strontianite (SrCO3) (Pnma): theory against experiment

Volume
- calculated, PBE: 13.43 Å³/atom
- calculated, r2SCAN0: 12.77 Å³/atom
- calculated, BLYP: 13.92 Å³/atom
- calculated, CHGNet 0.3.0 (machine-learned potential): 13.55 Å³/atom
- calculated, r2SCANh: 12.86 Å³/atom
- calculated, revPBE: 14.02 Å³/atom
- calculated, HSE06: 13.12 Å³/atom
- calculated, RPBE: 14.21 Å³/atom
- calculated, PBE0: 13.09 Å³/atom
- calculated, r²SCAN: 12.91 Å³/atom
- calculated, MACE-MPA-0 (a learned potential that was trained on PBE), at its own relaxed structure and not DFT's: 13.47 Å³/atom
- calculated, vdW-DF2: 13.72 Å³/atom
- calculated, LDA: 12.09 Å³/atom
- calculated, PBEsol: 12.78 Å³/atom
- lab: 12.76 Å³/atom (diffraction)

Heat capacity at 300 K
- calculated, r2SCAN, quasi-harmonic to first order, at constant pressure, with the electrons' part, if any: 84 J/(K mol SrCO3)
- lab: 81.4 J/(mol K) (heat capacity, 298.15 K, evaluated compilation)
- lab: 82.4 J/(mol K) (heat capacity, 298.15 K)

Shear modulus
- calculated, PBE+D3: 30.8 GPa
- calculated, r²SCAN: 33 GPa
- calculated, MS2: 32.5 GPa
- calculated, HSE06+D3: 33.6 GPa
- calculated, r2SCAN+D3: 34 GPa
- calculated, PBEsol: 31.9 GPa
- calculated, r2SCANh: 33.6 GPa
- calculated, HSEsol: 33.8 GPa
- calculated, PBE0: 31.5 GPa
- calculated, LDA: 35.5 GPa
- calculated, HSE06: 31.3 GPa
- calculated, r2SCAN+rVV10: 34 GPa
- calculated, PBE: 28.9 GPa
- calculated, rev-vdW-DF2: 31.8 GPa
- lab: 31 GPa (Brillouin scattering)
- lab: 32 GPa (strontianite (aragonite type), single crystal, 298 K, from single-crystal stiffnesses, Brillouin spectroscopy)

Static dielectric constant
- calculated, r²SCAN: 7.11
- calculated, PBEsol: 7.685
- lab: 8.85 (powder, 298 K, dielectric measurement at 200 kHz)

Longitudinal speed of sound
- calculated, r²SCAN: 5.37 km/s
- lab: 5.3 km/s (isotropic average from Brillouin elastic constants)

Density
- calculated, HSE06: 3.74 g/cm³
- calculated, PBE: 3.65 g/cm³
- calculated, r²SCAN: 3.8 g/cm³
- calculated, r2SCAN+rVV10: 3.87 g/cm³
- calculated, PBEsol: 3.838 g/cm³
- calculated, HSE06+D3: 3.88 g/cm³
- lab: 3.7 g/cm³ (288 to 298 K)
- lab: 3.8 g/cm³ (strontianite)
- lab: 3.785 g/cm³ (strontianite, X-ray density from cell)
- lab: 3.75 g/cm³ (strontianite)